Calculated properties

Calculations on Zr2Pt3Au3 (R32, No. 155) with DFT (r2SCAN) yield an E_form of -0.8 eV atom⁻¹. Calculations on YNiGaGe2 (Cmmm, No. 65) with DFT (r2SCAN) yield an E_form of -0.6 eV atom⁻¹. Calculations on La3Au3Bi2Sb2 (I213, No. 199) with hybrid DFT (HSE06) yield an E_form of -1.0 eV atom⁻¹. Calculations on Pd3C (P6322, No. 182) with DFT (PBEsol) yield an E_form of 0.1 eV atom⁻¹. With DFT (r2SCAN), we obtain for Dy5Mo(BO3)6 (P-3) an E_form of -3.2 eV atom⁻¹. Calculations on Zr3Ag2Zn4 (P-3m1, No. 164) with DFT (r2SCAN) yield an E_form of -0.2 eV atom⁻¹. Calculations on Mg17CuAl11 (Cm) with DFT (r2SCAN) yield an E_form of 0.0 eV atom⁻¹. With BEEF-vdW, we obtain for CaZrSO6 (P312) an E_form of -2.2 eV atom⁻¹. With r2SCAN+U+rVV10, we obtain for CsTl2MnBr5 (I4/mcm, No. 140) an E_form of -1.3 eV atom⁻¹. Calculations on LaNiIn (C2/m) with DFT (r2SCAN) yield an E_form of -0.5 eV atom⁻¹. Calculations on a two-dimensional crystal of ScBi2SbSe6 (Cm, No. 8) (number of layers: 1) with DFT (r2SCAN) (remark: doubtful: it includes the strain energy of another functional's geometry) yield an E_form of -0.7 eV atom⁻¹. Calculations on Gd2Pd2Pb (P4/mbm, No. 127) with DFT (r2SCAN) yield an E_form of -0.8 eV atom⁻¹. Calculations on SnCdS2 (Pmmm, No. 47) with rev-vdW-DF2 (remark: doubtful: it includes the strain energy of another functional's geometry) yield an E_form of -0.6 eV atom⁻¹. Calculations on CHBNF3 (Pnma, No. 62) with HSE06+D3 yield an E_form of -1.6 eV atom⁻¹. With DFT (PBEsol), we obtain for Pd5Al2 (C2/c) an E_form of -0.7 eV atom⁻¹. Calculations on pyrite-type manganese ditelluride with SCAN+rVV10 yield an E_form of -0.3 eV atom⁻¹. As measured, it has a formation enthalpy of -124.7 kJ/mol (powder, 298 K, EMF with liquid electrolyte). Calculations on Ba2ZrPdO6 (Fm-3m, No. 225) with DFT-LDA yield an E_form of -2.8 eV atom⁻¹. With DFT (PBEsol), we obtain for YNi2Ga (P63/mmc) an E_form of -0.6 eV atom⁻¹. With DFT (r2SCAN), we obtain for ordered Cs0.5Rb1.5MgPb (Pm, No. 6) an E_form of -0.2 eV atom⁻¹. With DFT (r2SCAN), we obtain for CaCu2Ga (R-3m, No. 166) an E_form of -0.3 eV atom⁻¹. With optB88-vdW, we obtain for In5SbSe9 (P31m) (remark: doubtful: it includes the strain energy of another functional's geometry) an E_form of -0.5 eV atom⁻¹. With r2SCAN+rVV10, we obtain for C12H12AlCl2N (P21, No. 4) an E_form of -0.2 eV atom⁻¹. Calculations on FeSb4 (C2/m, No. 12) with DFT (r2SCAN) yield an E_form of 0.1 eV atom⁻¹. With PET-OMat-S (machine-learned potential), we obtain for Ir2VAl (Fm-3m, No. 225) an E_form of -0.6 eV atom⁻¹.